Simulation summary

We ran HSE06 on Hf3AlN in Cmcm, No. 63 and found that its calculated band gap is 0.00 eV.
When Ca3Al3N5 in P-1, No. 2 is calculated with r2SCAN, the calculated band gap is 3.20 eV.
We ran HISS on FeCo2Al3 in P4/mmm, No. 123 and found that its calculated band gap is 0.00 eV.
We ran HSE06 on Ca2AlAsO6 in P21/c, No. 14 and found that its calculated band gap is 4.66 eV.
When Mo2O2ICl7 in P1 (+1.5% biaxial strain in the (100) plane, other dimensions held) is calculated with rev-vdW-DF2, the calculated band gap is 0.62 eV.
We ran r2SCAN+rVV10 on SnWO5 in P-1 and found that its calculated band gap is 2.08 eV.
We ran r2SCAN on Fe3CoB4 in Pm, No. 6 and found that its calculated band gap is 0.00 eV.
We ran GW (G0W0@r2SCAN) on Ag3In(PO4)2 in C2/m and found that its calculated band gap is 3.56 eV.
As measured, Cu2ZnSnSe4 (kesterite, I-4) at ambient pressure has a band gap of 1.0 eV (approximate value). When kesterite Cu2ZnSnSe4 in I-4 (at 3 GPa) is calculated with HSE06, the calculated band gap is 0.90 eV.
Measurements on SnS (Pnma) find a band gap of 1.05 eV (alpha-SnS, orthorhombic Pnma). We ran revPBE on α-SnS in Pnma and found that its calculated band gap is 1.20 eV.
In the lab, bulk TaTe2 (C2/m) shows a band gap of 0 eV (metallic, no gap). When a sheet of TaTe2 in P-6m2 (4 layers) is calculated with HSE06+D3(BJ), the calculated band gap is 0.00 eV.
We ran HSE12 on SnTeS4 in C2/m, No. 12 and found that its calculated band gap is 1.42 eV.
We ran HSE06 on PbS2 in Pnnm and found that its calculated band gap is 1.04 eV.
When TaNbWMo in P-43m is calculated with HSE06, the calculated band gap is 0.00 eV.
Experiment gives unstrained CdS (sphalerite, F-43m) a band gap of 2.42 eV (298 K). When zinc-blende CdS in F-43m (+6.75% shear strain between [001] and [110]) is calculated with PBEsol+D3(BJ), the calculated band gap is 0.90 eV.
When Ba8Pt3Ag in R-3m is calculated with rev-vdW-DF2, the calculated band gap is 0.00 eV.